Computed values

Task: estimate the r²SCAN result for V2Pt3Zn [P4/mmm] (+1.5% uniaxial strain along [001]).
Answer: average volume per atom 14.2 Å3/atom

Task: estimate the r²SCAN result for Mo2BC [Amm2].
Answer: average volume per atom 10.1 Å3/atom

Task: estimate the r2SCAN+U result for BaCr(PO$_4$)$_2$ [C2/m].
Answer: average volume per atom 13.2 Å3/atom

Task: estimate the r2SCAN+U result for Fe(BF$_4$)F [C2/c].
Answer: average volume per atom 13.1 Å3/atom

Q: What does PET-OMat-S (machine-learned potential) give for LuMn6Se8 [Fm-3m] (+1% uniaxial strain along [111]) (remark: not the ground state)?
A: The average volume per atom is 29.8 Å3/atom.

Q: What does PBEsol give for Co$_3$PdPt$_2$ [Amm2] (spins ferromagnetic)?
A: The average volume per atom is 12.9 Å3/atom.

Task: estimate the r²SCAN result for β-Pd$_2$As.
Answer: average volume per atom 15.6 Å3/atom
In experiments on Pd2As (Cmc21), the volume is 14.98 Å³/atom (diffraction).

Task: estimate the SevenNet-l3i5 (machine-learned potential) result for Sc8BiSbTe6 [Immm].
Answer: average volume per atom 25.6 Å3/atom